DFT results

The (001) surface plane of K2NbCl2Br4 [C2/m] (slab thickness = 17.7 Å) was studied in r2SCAN meta-GGA, where its average distance from each atom to its closest neighbor equals 2.675 Å, its film thickness (nucleus to nucleus) equals 15.27 Å and its shortest interatomic distance d_min equals 2.361 Å. Within r2SCAN meta-GGA, GaZrSe [I4/mmm] is found to have an E_f of -1.07 eV per atom. Within r2SCAN meta-GGA, Cs3(BH4)(B12H12) [P23] (remark: signs depend on the cell's orientation) is found to have a second-order NLO tensor element d14 of 0.02 pm/V. The Ba 3d5/2 core level of Ba2CuO3 [Immm] was studied in HSE06 hybrid DFT, where its BE relative to the VBM equals 773.69 eV. C8H14K2O12 [P21/c] was studied in r2SCAN+rVV10, where its first-neighbor distance r(H–O) equals 0.97 Å, its first-neighbor distance r(H–C) equals 1.09 Å, its first-neighbor distance r(C–O) equals 1.23 Å and its first-neighbor distance r(K–O) equals 2.70 Å. chalcopyrite CuGaTe2 [I-42d] was studied in r2SCAN+rVV10, where its number of electrons in occupied 3d states per Cu atom equals 9.8, its normalized first moment of the occupied Cu 3d projected density of states about the VBM equals -2.44 eV, its number of electrons in occupied 4s states per Ga atom equals 1.2, its normalized first moment of the occupied Ga 4s projected density of states about the VBM equals -7.54 eV, its number of electrons in occupied 4p states per Ga atom equals 1.9 and its number of electrons in occupied 5s states per Te atom equals 1.7. Within r2SCAN meta-GGA, VZn2 [I4/mmm] (remark: The state that began with all its spins parallel has lost its moments, and lies 141 meV per spin above this order in r2SCAN, which is far less than parallel spins do in the model. So its spins don't follow the model, and none of these values can be relied on) is found to have a Néel transition temperature of 732 K, a mean-field critical temperature of 1430 K, a Curie–Weiss temperature of -1650 K, a magnon bandwidth of 537 meV and a maximum spin-wave velocity of 180 km/s. Holes in Pt2Si [P-62m] was studied in HSE06 with spin–orbit coupling, where its maximum PF/τ at 300 K equals 1.7 ×10¹⁰ W/(m K² s), its maximum PF/τ at 600 K equals 6.6 ×10¹⁰ W/(m K² s) and its maximum PF/τ at 900 K equals 13 ×10¹⁰ W/(m K² s). Within r2SCAN meta-GGA, Ca3Zn4Al7 [C2/m] is found to have an unscreened Drude plasma frequency ħω_p of 4.51 eV, a minimum unscreened plasma energy over polarizations of 3.86 eV, a lowest plasmon excitation energy of 13.51 eV, a localised surface plasmon Q factor (−ε_1/ε_2) for 633 nm light of 0.20, a fraction of incident sunlight absorbed by an opaque specimen of 33 % and a visible light transmittance of a 10 nm film of 17 %. SmIr2P2 [P4/nmm] was studied in r2SCAN meta-GGA, where its partial DOS of Sm 5d states at E_F per eV and Sm atom equals 0.39, its partial DOS of Ir 5d states at E_F per eV and Ir atom equals 0.27 and its partial DOS of P 3p states at E_F per eV and P atom equals 0.19. Cs3Bi2Br9 [P-3m1] was studied in optB86b-vdW, where its lattice constant a equals 7.910 Å and its cell length c equals 9.820 Å. When it is measured, a = 7.967, c = 9.842 Å (layered vacancy-ordered perovskite, 300 K, powder XRD). A chemically disordered alloy of Al0.889In0.111As [F-43m] was studied in HSE06 hybrid DFT, where its calculated band gap with SOC equals 1.98 eV, its calculated E_g (direct) equals 2.60 eV and its calculated bowing constant of the band gap equals 0.12 eV. Within r2SCAN+rVV10, C14H8O2N2Br2 [P-1] is found to have an EFG V_zz (O) of -17.1 ×10²¹ V/m², an electric field gradient asymmetry η at the oxygen nucleus of 0.03, a magnitude of C_Q(O) of 10.6 MHz, a max. NQR freq. (O) of 3.18 MHz, an EFG V_zz (N) of -7.06 ×10²¹ V/m² and an electric field gradient asymmetry η at the nitrogen nucleus of 0.47. Nb8As3P5 [Cmm2] was studied in HSEsol, where its density of states N(E) averaged over approximately E_F ± 0.4 eV equals 0.159 states/eV per atom. FePd2 [I4/mmm] was studied in r2SCAN meta-GGA, where its volume-normalised absorption cross-section of a small spherical particle in water over 400–700 nm equals 15 μm²/μm³ and its volume-normalised absorption cross-section of a small spherical particle in water over 700–1350 nm equals 4.2 μm²/μm³. BiBr2I [C2/m] was studied in vdW-DF (remark: doubtful), where its directional harmonic mean hole mass ⟨1/m_h*⟩⁻¹ equals 1.981 m₀. Cmce Ga(100)/Fm-3m Xe(111) was studied in r2SCAN+rVV10, where its shortest interatomic distance across the interface equals 4.17 Å and its potential step due to the interface dipole equals 0.21 eV. Within r2SCAN meta-GGA, cubic Laves phase EuRh2 is found to have an average QTAIM atomic volume of Eu of 17.3 Å^3 and an average QTAIM atomic volume of Rh of 18.7 Å^3. Within r2SCAN meta-GGA, Ti4NbC4 [I4/m] is found to have an upper limit of the phonon spectrum of 699 1/cm, a phonon band centre of 412 1/cm, a Θ_D from the first moment of the phonon DOS of 790 K, a largest phonon DOS gap of 137 1/cm, a zero-point energy correction of 76.6 meV atom⁻¹ and a c_v at 298 K of 0.483 J g⁻¹ K⁻¹. Within HSE06+D3, Cs2CdPb [Cmcm] is found to have a total magnetic moment per atom of 0.00 μB per atom. amorphous Si64Mg29Al7 oxide was studied in r2SCAN+rVV10 (remark: a learned potential made the glass), where its average Z*(Al) equals 2.66 e, its average Z*(Mg) equals 2.02 e, its average Z*(O) equals -1.67 e and its average Z*(Si) equals 3.15 e. Within r2SCAN meta-GGA, ScMnPt4 [F-43m] is found to have a V/N of 17.1 Å³/atom. The H interstitial in CsHoZnTe3 [Cmcm] was studied in r2SCAN+rVV10 with HSE06 band edges (remark: further charges may be stable; 4f levels left out), where its E(+1/-1) - E_VBM equals 0.90 eV and its E_CBM - E(+1/-1) equals 1.17 eV. ZnSeO3·H2O [P21/c] was studied in HSE06 hybrid DFT, where its calculated E_g (direct) equals 6.04 eV.